First-principles data

compound & symmetry & case & theory & remark & result & experimental value \\
\hline
Sm(SO4)(OH) & P21/c & - & r²SCAN & - & electron effective mass m$_{e}$* at 4° to [101] 1.4 m0; m$_{e}$* (21° from [100]) 2.3 m0; electron effective mass along b 7.0 m0 & - \\
Mg3Mo2Al18 & Fd-3m & - & r²SCAN & - & imaginary part of the dielectric constant due to interband transitions at 0.5 eV 109; imaginary part of the dielectric constant due to interband transitions at 0.75 eV 70; imaginary part of the dielectric constant due to interband transitions at 1 eV 52; imaginary part of the dielectric constant due to interband transitions at 1.25 eV 58; imaginary part of the dielectric constant due to interband transitions at 1.5 eV 51; imaginary part of the dielectric constant due to interband transitions at 2 eV 38 & - \\
RuSbO4 & P21/c & at 300 K & r²SCAN & - & frequency at which the normalised accumulated lattice thermal conductivity reaches 50% 99 cm-1; frequency at which the normalised accumulated lattice thermal conductivity reaches 90% 217 cm-1 & - \\
Yb$_{5}$Pd$_{2}$ & No. 15 & - & r²SCAN & - & Yb 5d partial density of states at the Fermi level per eV per Yb atom 0.39; Yb 4f partial density of states at the Fermi level per eV per Yb atom 0.65; Pd 4d partial density of states at the Fermi level per eV per Pd atom 0.097 & - \\
rock-salt ZnO & No. 225 & - & r2SCAN-L & - & volume per atom 9.9 A^3/atom & ZnO (P63mc): volume = 11.90 Å³/atom (298 K, diffraction) \\
Ba$_{5}$CaMg$_{6}$ & No. 71 & - & r²SCAN & - & resistivity × MFP, worst axis 28.3 ×10⁻¹⁶ Ω m² & - \\
NdMg$_{2}$(111)/GdAlO$_{3}$(110) interface & - & - & r2SCAN+rVV10 & - & shortest distance across the interface 2.11 Å; interface dipole 0.14 eV & - \\
CaGaGe & No. 194 & - & r2SCAN with spin–orbit coupling & The undoped crystal's own electrons and holes change the coefficient by 10 μV/K or more up to 10²¹ per cm³ at 300 K, up to 10²¹ at 600 K and up to 10²¹ at 900 K, and the second set's often at heavier doping and lower temperature too. Those values, of which some even have their sign reversed, hang on the overlap, and on giving electrons and holes the same relaxation time. r2SCAN can close a real gap. HSE06 gives these bands no gap & intrinsic a-axis conductivity per unit relaxation time (σ$_{a}$/τ) at room temperature 70 ×10¹⁸ per Ω m s; intrinsic a-axis conductivity per unit relaxation time (σ$_{a}$/τ) at T = 600 K 73 ×10¹⁸ per Ω m s; intrinsic a-axis conductivity per unit relaxation time (σ$_{a}$/τ) at T = 900 K 77 ×10¹⁸ per Ω m s; undoped electrical conductivity over relaxation time along the c axis at room temperature 180 ×10¹⁸ per Ω m s; undoped electrical conductivity over relaxation time along the c axis at 600 K 170 ×10¹⁸ per Ω m s; undoped electrical conductivity over relaxation time along the c axis at 900 K 170 ×10¹⁸ per Ω m s & - \\
K$_{2}$PdF$_{4}$ & No. 12 & T = 300 K & r²SCAN & - & lattice thermal conductivity κ$_{L}$ in the a direction 1.4 W/(m K); κ$_{L}$,b 2.1 W/(m K); c-axis phonon thermal conductivity k$_{ph}$ 1.5 W/(m K) & - \\
Rb2SiSe2S & C2/m & - & r2SCAN+rVV10 & - & centre of gravity of the occupied S 3p states with respect to the top of the valence band -2.83 eV & - \\
BaCuBS$_{3}$ & No. 12 & - & r²SCAN & - & energy above hull (E$_{hull}$) 44 meV/atom; atomization energy per atom 4.61 eV/atom; mass density 3.86 g/cm³ & - \\
Hf$_{2}$TaSi$_{2}$ & No. 127 & - & r²SCAN & - & volume per atom 17.1 A^3/atom & - \\
Sc$_{3}$MoN$_{4}$ & No. 13 & - & HSE06 & - & calculated smallest valence-to-conduction band separation at the same k-point 1.43 eV & - \\
RhSn$_{2}$ & No. 225 & - & r²SCAN & - & formation enthalpy -0.41 eV/atom & - \\
ThSe(100)/ScAlO$_{3}$(100) interface & - & - & r2SCAN+rVV10 & - & shortest distance across the interface 2.25 Å; interface dipole -0.51 eV & - \\
C$_{16}$H$_{12}$N$_{2}$S$_{2}$ & No. 11 & - & r2SCAN with spin–orbit coupling & - & spin splitting of the valence band 0.00 meV; VB spin-splitting coefficient α 0.00 eV Å; conduction-band spin splitting Δ$_{c}$ 0.00 meV; conduction-band spin-splitting coefficient α 0.00 eV Å & - \\